DFT results

| Compound | Symmetry | System | Method | Result | measured |
|---|---|---|---|---|---|
| Gd<sub>2</sub>MgO<sub>4</sub> | Pnma | - | r²SCAN | net spin moment 0.0 μ_B/atom | - |
| KNaPH | P3m1 | +1.5% axial strain in the [11-20] direction | GGA-PBEsol | electron band mass 0.27 m₀ | - |
| Sr<sub>2</sub>Lu<sub>2</sub>Cu<sub>2</sub>SeS<sub>5</sub> | Cm | - | GGA-PBEsol | longitudinal acoustic velocity (polycrystalline average) 4.287 km s⁻¹; polycrystalline shear wave velocity 2.425 km s⁻¹; θ<sub>D</sub> from elastic constants 292.8 K | - |
| Y<sub>2</sub>Pd<sub>4</sub>InSn<sub>3</sub> | P-4m2 | - | r²SCAN | Pd–Sn nearest-neighbor distance 2.55 Å; Pd–In nearest-neighbor distance 2.69 Å; Y–Sn nearest-neighbor distance 3.36 Å | - |
| AuInZrS3 | Cmcm | - | r²SCAN | band gap pressure coefficient -14.7 meV/GPa; calculated band-gap deformation potential dE_g/d ln V 0.82 eV; calculated direct band gap deformation potential ∂E<sub>g</sub>,dir/∂ln V 3.91 eV; bulk modulus of elasticity 55.4 GPa | - |
| Mg<sub>3</sub>HgTe<sub>4</sub> | P-43m | at 4 gigapascals | PET-OMat-S (machine-learned potential) | cell volume per atom 32 Å³ per atom | - |
| ScPtAl | Pnma | - | r²SCAN | calculated band gap in the presence of spin-orbit coupling 0.00 eV | - |
| Mg<sub>2</sub>TeI<sub>2</sub> | R-3m | start: r²SCAN | G₀W₀@r2SCAN | lowest direct E<sub>g</sub>^QP (G0W0 from r2SCAN) 3.98 eV; G₀W₀/r²SCAN gap difference E<sub>g</sub>(direct) − E<sub>g</sub>(fundamental) 0.86 eV | - |
| Pa<sub>2</sub>SCl<sub>8</sub> | C2/m | - | r2SCAN+rVV10 | monolayer ionization energy 7.44 eV; electron affinity E<sub>EA</sub> of the free-standing monolayer 5.57 eV; monolayer thickness t (top to bottom atomic plane) 4.97 Å; center-to-center distance between adjacent layers in the bulk 6.70 Å; min. interlayer contact length 3.24 Å | - |
| Sr2ZnSn2OS6 | P-421m | on the r2SCAN structure | G₀W₀@HSE06 | calculated band gap E<sub>g</sub> 4.0 eV | band gap 3.52 eV |
| LaNiAlN | P4/nmm | - | r²SCAN | V<sub>zz</sub>(N) -0.83 ×10²¹ V/m²; asymmetry parameter η of the N EFG tensor 0.00; magnitude of C<sub>Q</sub>(N) 0.410 MHz; highest N NQR frequency 0.307 MHz | - |
| copper chromium diselenide | R3m | - | PET-OMat-S (machine-learned potential) | lowest zone-center optical phonon frequency (negative if imaginary) 75.29 cm^-1 | - |
| gold | R-3m | - | r²SCAN | perceptual lightness L* 81; CIE 1976 a* coordinate 10; metric chroma C*<sub>ab</sub> 14 | - |
| MgPdIn<sub>4</sub> | I4/mcm | - | r²SCAN | imaginary part of the interband dielectric function at 3 eV 11; imaginary part of the interband dielectric function at 5 eV 3.5 | - |
| Sr<sub>2</sub>AlSn<sub>3</sub> | Cm | - | r²SCAN | 44 component of the elastic stiffness tensor in Voigt notation 30.0 GPa; 55 component of the elastic stiffness tensor in Voigt notation 18.8 GPa; 66 component of the elastic stiffness tensor in Voigt notation 19.5 GPa; 15 component of the elastic stiffness tensor in Voigt notation -4.2 GPa; 25 component of the elastic stiffness tensor in Voigt notation 3.4 GPa; 35 component of the elastic stiffness tensor in Voigt notation -0.6 GPa | - |
| HoYCr<sub>2</sub>O<sub>8</sub> | F222 | - | r2SCAN+U | net magnetic moment excluding 4f moments 2 μB per formula unit; non-4f contribution to the magnetisation 0.15 T | - |